Computed values

At the r2SCAN+rVV10 level, tetragonal PrTeBr (No. 129) (remark: 4f moments left out) shows a net moment of 0.00 μB/atom. According to DFT (PBEsol), hexagonal AgSb (No. 187) has a lowest optical phonon at the zone centre (negative if imaginary) of 54.52 cm⁻¹. According to r2SCAN+rVV10, Ca4AsCl5 (Cmmm) has a volume of 27.2 Å³/atom. According to DFT (r2SCAN), tetragonal BaPbBr2F2 (No. 99) has an energy of formation of -2.63 eV/atom. According to DFT (PBEsol), rhombohedral AgAl3 (No. 166) has a bulk modulus of 93 GPa. According to DFT (PBEsol), antifluorite dilithium oxide ((001) biaxial strain, ε = -1%) has a volume of 7.8 Å³/atom. Experiment gives unstrained Li2O (Fm-3m) a volume of 8.22 Å³/atom (diffraction). According to DFT (r2SCAN), hexagonal Zr2VRe3 (No. 194) has a density of 12.78 g/cm³, a cohesive energy of 6.88 eV/atom and a states at Fermi level of 0.72 per eV per atom. According to DFT (r2SCAN), Ti3Mo3Al2 (R32) has a volume of 15.7 Å³/atom.